First-principles data

Within DFT (r2SCAN), NiAs-type MgS (P63/mmc) is found to have a volume per atom of 18 Å^3/atom. As measured, MgS (Fm-3m) has a volume of 17.61 Å³/atom (diffraction).
Y2PdGa (#11) was studied in DFT (r2SCAN), where its elastic stiffness constant C11 equals 118 GPa, its elastic stiffness constant C12 equals 64.5 GPa, its elastic stiffness constant C13 equals 57.4 GPa, its elastic stiffness constant C22 equals 110 GPa, its elastic stiffness constant C23 equals 74.4 GPa and its elastic stiffness constant C33 equals 75.9 GPa.
Within DFT (r2SCAN), Sc2HfP3 (#12) is found to have a Vzz(Hf) of -1.13 ×10²¹ V/m², a Hf quadrupolar asymmetry parameter ηQ of 0.02, a size of the Hf NMR quadrupolar coupling CQ of 91.9 MHz and a highest-frequency Hf NQR line of 19.7 MHz.
Y2Ir2Cu (Immm) was studied in DFT (r2SCAN), where its color coordinate L* equals 74, its CIELAB a* (+ red, − green) equals 1, its b* value equals -2 and its chroma C* equals 3.
Within DFT (r2SCAN), Lu2Pt2O7 (Fd-3m) (-3.6% biaxial strain in the (111) plane) is found to have a mh* (harmonic average over directions) of 1.447 m0, a median of the optical transition energies of 6.063 eV, a strain energy of 41.67 meV/atom and a direction-averaged in-plane stress σip (positive for tension) of -15.68 GPa.
Within DFT (r2SCAN), MgSn3 (Pm-3m) is found to have a B0 of 51 GPa.
Within DFT (r2SCAN), TiV2B (Cmcm) is found to have a number of 3d electrons per titanium atom in filled states of 2.9, a titanium 3d band centre (filled states only, Fermi level at zero) of -1.30 eV, a number of 3d electrons per vanadium atom in filled states of 3.9, a vanadium 3d band centre (filled states only, Fermi level at zero) of -1.43 eV, a number of 2p electrons per boron atom in filled states of 2.8 and a boron 2p band centre (filled states only, Fermi level at zero) of -2.63 eV.
Within r2SCAN+rVV10, Rb2MgCdBi2 (#115) is found to have an electron eff. mass (ab plane) of 0.059 m0 and a me* along c of 0.17 m0.
half-Heusler ZrNiSn (F-43m) was studied in HSE06, corrected for spin-orbit coupling, where its calculated band gap Eg equals 0.6 eV. When it is measured, the band gap is 0.5 eV (half-Heusler, single crystal, angle-resolved photoemission spectroscopy).
Mg2Ir (#63) was studied in DFT (r2SCAN), where its ΔHf equals -0.3 eV atom⁻¹.
TeClF3 (#76) was studied in diffusion Monte Carlo on cohesion (with LDA's fixed nodes, against r2SCAN+rVV10), where its cohesive energy correction ΔE_coh from diffusion quantum Monte Carlo equals -0.41 eV atom⁻¹.
VOsPt2 (#123) was studied in DFT (r2SCAN), where its net magnetic moment μ equals 0.1 Bohr magnetons per atom.
Within DFT (r2SCAN), CeYZn2As2O2 (#99) is found to have a volume magnetization μ0M of 0.082 T.
Within DFT (r2SCAN), ScNi3 (#194) (elements: metals) is found to have an E_form of the lowest-energy stoichiometric antisite pair of 1.47 eV.
Within DFT (r2SCAN), Y2CoRuSi2 (#115) is found to have a DOS at EF of 0.43 per eV per atom.
Within hybrid DFT (HSE06), the (1 0 1) Ti2Pt2GaBi surface (#122) (outermost layer TiBi, subsurface Pt, from the bulk band edges) is found to have a surface ionisation energy of 4.5 eV.
Within r2SCAN+rVV10, HfN(001) with a Pb(001) overlayer is found to have a work of separation (WoS) of 1.42 J/m^2, a work of adhesion (capped at twice the metal surface energy) of 0.933 J/m^2, a Young–Dupré contact angle of 0 ° and a separation between the metal and substrate slabs of 2.89 Å.
FeSeCl7 (#1) was studied in r2SCAN+U+rVV10, where its distance to the convex hull equals 19 meV/atom and its D_calc equals 2.66 g/cm^3.
Within DFT (r2SCAN), Tl6PuO12 (#148) is found to have a mean atoms-in-molecules (AIM) charge on Tl of 1.59 e, a mean atoms-in-molecules (AIM) charge on Pu of 2.73 e and a mean atoms-in-molecules (AIM) charge on O of -1.02 e.
Within DFT (r2SCAN), Ag3Au2Zn2 (#71) is found to have a number of 4d electrons per silver atom in filled states of 9.9, a silver 4d band centre (filled states only, Fermi level at zero) of -4.92 eV, a number of 5d electrons per gold atom in filled states of 9.8, a gold 5d band centre (filled states only, Fermi level at zero) of -4.62 eV, a number of 3d electrons per zinc atom in filled states of 10 and a zinc 3d band centre (filled states only, Fermi level at zero) of -7.71 eV.
Within r2SCAN+U shifted to the HSE06 gap, Ca2MnTiO6 (#87) is found to have an index of refraction at 589 nm for light polarized perpendicular to the c-axis of 2.48 and a RI at 589 nm (along c) of 2.44.
LuCr4Al8 (#139) was studied in DFT (r2SCAN), where its mean atoms-in-molecules (AIM) charge on Lu equals 1.56 e, its mean atoms-in-molecules (AIM) charge on Cr equals -0.59 e and its mean atoms-in-molecules (AIM) charge on Al equals 0.10 e.
Within DFT (r2SCAN), Sc2Pt3Ge2 (#55) is found to have an interband contribution to ε2 at 0.5 eV of 1.2, an interband contribution to ε2 at 0.75 eV of 9.1, an interband contribution to ε2 at 1 eV of 20, an interband contribution to ε2 at 1.25 eV of 21, an interband contribution to ε2 at 1.5 eV of 22 and an interband contribution to ε2 at 2 eV of 28.
AgCdInPo3 (Cm) was studied in DFT (r2SCAN), where its ΔHf equals -0.2 eV atom⁻¹.